hybrid DFT (HSE06) run on D023 HfAl3 (space group I4/mmm) finished: formation enthalpy = -0.4 eV/atom [experimental value: formation enthalpy -148 kJ/mol, or -0.3835 eV/atom (powder, 300 K, high-temperature direct drop calorimetry)]
DFT (r2SCAN) run on BaCa2Mg (space group P4/mmm) finished: formation enthalpy = 0.0 eV/atom
DFT (r2SCAN) run on Pt3Pd3Ag3In2Ga (space group Cmm2) finished: formation enthalpy = -0.4 eV/atom
rev-vdW-DF2 run on MnWF6 (space group R-3, rhombohedral) (remark: doubtful: it includes the strain energy of another functional's geometry) finished: formation enthalpy = -2.4 eV/atom
DFT (r2SCAN) run on Sc12Co6Cu (space group Im-3) finished: formation enthalpy = -0.1 eV/atom
MACE-MPA-0+D3(BJ) (machine-learned potential) run on ordered YAl0.5Ga0.5O2S (space group I4mm, tetragonal) finished: formation enthalpy = -2.7 eV/atom
MACE-MPA-0 (machine-learned potential) run on Y2InSbO7 (space group Ama2, orthorhombic) finished: formation enthalpy = -2.7 eV/atom
DFT (r2SCAN) run on YSc2ZrN4 (space group R3m, rhombohedral) finished: formation enthalpy = -2.1 eV/atom
DFT (r2SCAN) run on Na2TcH9 (space group P-62m) finished: formation enthalpy = -0.2 eV/atom
DFT (r2SCAN) run on CaRuSn2 (space group Cmcm) finished: formation enthalpy = -0.4 eV/atom
r2SCAN+rVV10 run on TlSbCl6 (space group C2/c, monoclinic) finished: formation enthalpy = -1.1 eV/atom
DFT (r2SCAN) run on ReGaSi (space group Fdd2, orthorhombic) finished: formation enthalpy = -0.2 eV/atom
DFT (r2SCAN) run on Y5RhAu9 (space group I4mm, tetragonal) finished: formation enthalpy = -0.9 eV/atom
DFT (r2SCAN) run on CsCa2Cr2H11 (space group I4/mmm, tetragonal) finished: formation enthalpy = -0.4 eV/atom
r2SCAN+rVV10 run on Pb2S (space group P4/nmm) finished: formation enthalpy = -0.4 eV/atom
DFT (r2SCAN) run on CaPtGa2 (space group Cmcm) finished: formation enthalpy = -0.9 eV/atom
DFT (r2SCAN) run on V2Co2Pd (space group P4/mbm, tetragonal) finished: formation enthalpy = -0.1 eV/atom
DFT (PBE) run on ErVO4 (space group I41/amd, tetragonal) finished: formation enthalpy = -3.1 eV/atom
DFT (r2SCAN) run on TmPdGa (space group Pnma) finished: formation enthalpy = -1.0 eV/atom
r2SCAN+rVV10 run on SrEuAuSb (space group F-43m, cubic) finished: formation enthalpy = -1.1 eV/atom
DFT (r2SCAN) run on Y2Au12Si7 (space group P-3, trigonal) finished: formation enthalpy = -0.2 eV/atom
r2SCAN+U run on La2NiPtO6 (space group P21/c) finished: formation enthalpy = -2.5 eV/atom
DFT (r2SCAN) run on IrCu2Zn2 (space group C2/c, monoclinic) finished: formation enthalpy = -0.1 eV/atom
PET-OMat-S (machine-learned potential) run on Cd2SnSeS3 (space group Cm, monoclinic) finished: formation enthalpy = -0.5 eV/atom
DFT (r2SCAN) run on YZr2Ga (space group Cmcm, orthorhombic) finished: formation enthalpy = -0.4 eV/atom
DFT (r2SCAN) run on HgZrF6 (space group R-3, rhombohedral) (remark: doubtful: it relaxed to a cell whose proportions differ from the given one's by over 8%) finished: formation enthalpy = -3.1 eV/atom
hybrid DFT (HSE06) run on MoRu (space group Pmma, orthorhombic) finished: formation enthalpy = 0.1 eV/atom
mBEEF run on TiSi3C4 (space group R3m) finished: formation enthalpy = -0.3 eV/atom
r2SCAN+rVV10 run on ZrSnSe4 (space group P21/m, monoclinic) (remark: doubtful: it includes the strain energy of another functional's geometry) finished: formation enthalpy = -1.0 eV/atom
r2SCAN+rVV10 run on MgSc2HfTe6 (space group C2/m, monoclinic) finished: formation enthalpy = -1.2 eV/atom
DFT (r2SCAN) run on CuAu II finished: formation enthalpy = -0.1 eV/atom [experimental value: CuAu (phase not stated): formation enthalpy -4.46 kcal/mol (298.15 K)]
DFT (r2SCAN) run on ordered Ti2.5Hf0.5Sb (space group P-4m2, tetragonal) finished: formation enthalpy = -0.4 eV/atom